1. C4H18B12 (C2/c): r2SCAN+rVV10 mean Bader basin volume (C) 10.3 Å³, mean Bader basin volume (H) 9.7 Å³, mean Bader basin volume (B) 5.6 Å³
2. C49-TiSi2 on Ge(001): r2SCAN meta-GGA interface energy 0.81 J/m²
3. SnSi5P8 (Pm): HSE06 hybrid DFT (remark: doubtful: the cells may differ in a second way, such as a distortion that only some of them made, so their differences needn't come from the stated change) calculated band gap 0.62 eV
4. α-beryllia, +6.75% shear strain between [1-100] and [11-20]: DFT (PBEsol) calculated band gap 7.25 eV [experiment: unstrained BeO (wurtzite, P63mc): band gap 10.6 eV]
5. orthorhombic Pd₃Te₂ (Ibam, no. 72): r2SCAN meta-GGA resistivity times mean free path along worst axis 19.2 ×10⁻¹⁶ Ω m²
6. hexagonal KAs₄O₆Cl (P6/mmm, no. 191), electron carriers: r2SCAN+SOC Seebeck coefficient at 900 K (doping 1e+18 per cm³) -757 μV/K, Seebeck coefficient at 900 K (doping 1e+19 per cm³) -559 μV/K, Seebeck coefficient at 900 K (doping 1e+20 per cm³) -362 μV/K, Seebeck coefficient at 900 K (doping 1e+21 per cm³) -175 μV/K
7. orthorhombic NaLaC₂O₆ (Pmc2₁, no. 26): r2SCAN meta-GGA electron mass (along c) 5.4 m_e, electron mass (along a) 7.2 m_e, electron mass (along b) 38 m_e
8. tetragonal Hg₂CdBeTe₄ (P4̄2m, no. 111): DFT (PBEsol) lowest optical phonon at the zone centre (negative if imaginary) 19.45 cm⁻¹, mean lattice thermal conductivity at 300 K 1.706 W/(m K), lattice thermal conductivity across the c axis at 300 K 1.803 W/(m K), mean lattice thermal conductivity at 300 K with a single isotope of each element 1.716 W/(m K)